First-principles data

[LDA] VS2 in P-3m1: N(EF) = 0.652 states/eV per atom, average electron speed at the Fermi level = 3.742 10⁵ m/s
[revPBE] CoNiSi in P6_3/mmc: N(EF) = 0.584 states/eV per atom, degree of spin polarisation around EF = -20.08 %, largest on-site spin moment = 0.355 Bohr magnetons
[r²SCAN] rock-salt ZnTe in Fm-3m: N(EF) = 0.472 states/eV per atom, average electron speed at the Fermi level = 5.876 10⁵ m/s, Voigt–Reuss–Hill shear modulus = 25.77 GPa, Hill Young's modulus EH = 67.80 GPa, C11 = 100.4 GPa, C12 = 41.73 GPa; vs lab value: ZnTe (F-43m): shear modulus 23.4 GPa, Young's modulus 61.3 GPa (bulk sample, nanoindentation)
[LDA] face-centered cubic Ir: N(EF) = 0.882 states/eV per atom, average electron speed at the Fermi level = 8.311 10⁵ m/s, Voigt–Reuss–Hill shear modulus = 252.5 GPa, Hill Young's modulus EH = 627.5 GPa, C11 = 674.7 GPa, C12 = 271.9 GPa; vs lab value: shear modulus 210 GPa (fcc), Young's modulus 517 GPa (fcc, 293 K, static), C11 580 GPa (single crystal, 300 K), C12 242 GPa (single crystal, 300 K)